{"formula": "ScNbRu2", "sg": "P4/mmm", "xc": "r²SCAN", "reflectance at 450 nm [%]": 58, "reflectance at 550 nm [%]": 59, "reflectance at 633 nm [%]": 58, "reflectance at 650 nm [%]": 58}
{"formula": "trigonal AgPtRhBa6", "sg": "P-31c", "xc": "r²SCAN", "interstitial electron count per f.u.": 0.09}
{"formula": "D022 TaAl3", "sg": "I4/mmm", "xc": "r2SCAN+SOC", "remark": "The undoped crystal's own electrons and holes change the coefficient by 10 μV/K or more up to 10²¹ per cm³ at 300 K, up to 10²¹ at 600 K and up to 10²¹ at 900 K, and the second set's often at heavier doping and lower temperature too. Those values, of which some even have their sign reversed, hang on the overlap, and on giving electrons and holes the same relaxation time. HSE06 gives these bands no gap", "intrinsic Seebeck coefficient along the a axis at 300 K [μV/K]": -1, "intrinsic Seebeck coefficient along the a axis at 600 K [μV/K]": 9, "intrinsic Seebeck coefficient along the a axis at 900 K [μV/K]": 8, "Seebeck tensor component Scc at 300 K without doping [μV/K]": -42, "Seebeck tensor component Scc at 600 K without doping [μV/K]": -37, "Seebeck tensor component Scc at 900 K without doping [μV/K]": -34}
{"formula": "monoclinic PtNi2Co2", "sg": "C2/m", "xc": "r²SCAN", "remark": "metallic, and in good metals electrons carry most of the heat", "K/G": 2.38, "P-wave velocity VP [km s⁻¹]": 5.26, "transverse acoustic velocity [km s⁻¹]": 2.73, "mean acoustic wave velocity [km s⁻¹]": 3.06, "Debye temperature θD [K]": 400, "κ_min [W/(m·K)]": 1.2}
{"formula": "CaGdLuO4", "sg": "Pnma", "xc": "PBEsol ΔSCF, scaled to measurement", "estimated energy of the first Ce³⁺ 4f–5d absorption band [eV]": 2.52}
{"formula": "monoclinic GaPd8V2", "sg": "C2/m", "xc": "r²SCAN", "V-site Vzz [×10²¹ V/m²]": 1.89, "ηQ(V)": 0.65, "V quadrupolar coupling constant CQ (absolute value) [MHz]": 2.37, "highest NQR transition frequency for V [MHz]": 0.485, "Ga-site Vzz [×10²¹ V/m²]": -3.50, "ηQ(Ga)": 0.53}
{"formula": "SrCa2Pd2Pt7", "sg": "R-3m", "xc": "r²SCAN", "free-carrier plasma energy without interband screening [eV]": 3.68, "lowest principal unscreened plasma frequency [eV]": 1.86, "LSPR quality factor −ε′/ε″ (λ = 633 nm)": 0.38, "opaque-surface solar absorptance α_sol [%]": 35, "T_lum (film thickness 10 nm) [%]": 22, "spectral width of the hyperbolic regime [eV]": 0.00}
{"formula": "cubic SnRuMn2", "sg": "F-43m", "case": "↑↑ spin arrangement", "xc": "PBEsol", "atomic volume [A^3/atom]": 14.7}